Simulation summary

When Mo2C [No. 58] is calculated with r2SCAN, the superconducting gap Δ is 1.2 meV, the relative spread of SC gap values is 36 %, the superconducting London penetration depth is 43 nm, the coherence length ξ is 53 nm, the phonon-enhanced Sommerfeld coefficient is 7.1 mJ/(K² mol of formula units) and the electronic density of states N(EF) for both spin directions is 0.57 per eV per atom. As measured, MoC0.5 (α-Mo2C, orthorhombic, Pbcn) has a Sommerfeld coefficient of 3.41 mJ/(mol K²) (carbon ordered, low-temperature heat capacity).
We ran PBEsol with spin–orbit coupling on full-Heusler SnHfNi2 and found that its superconducting gap Δ is 0.16 meV, its relative spread of SC gap values is 55 %, its superconducting London penetration depth is 60 nm, its coherence length ξ is 380 nm, its phonon-enhanced Sommerfeld coefficient is 7.0 mJ/(K² mol of formula units) and its electronic density of states N(EF) for both spin directions is 0.48 per eV per atom. In experiments on SnHfNi2 (Fm-3m), the Sommerfeld coefficient is 6.36 mJ/(mol K²) (Heusler).
We ran PBEsol with spin–orbit coupling on maldonite (BiAu2) and found that its superconducting gap Δ is 0.10 meV, its superconducting London penetration depth is 64 nm, its coherence length ξ is 930 nm, its phonon-enhanced Sommerfeld coefficient is 2.6 mJ/(K² mol of formula units), its electronic density of states N(EF) for both spin directions is 0.23 per eV per atom and its plasma energy ħω_p is 3.9 eV. Experimentally, it has a Sommerfeld coefficient of 2.301 mJ/(mol K²) (by low-temperature heat capacity, on a single crystal).
We ran r2SCAN on β-WB [Cmcm] and found that its superconducting gap Δ is 0.88 meV, its relative spread of SC gap values is 49 %, its superconducting London penetration depth is 34 nm, its coherence length ξ is 110 nm, its phonon-enhanced Sommerfeld coefficient is 3.0 mJ/(K² mol of formula units) and its electronic density of states N(EF) for both spin directions is 0.38 per eV per atom. Experimentally, WB (I41/amd) has a Sommerfeld coefficient of 2.12 mJ/(mol K²).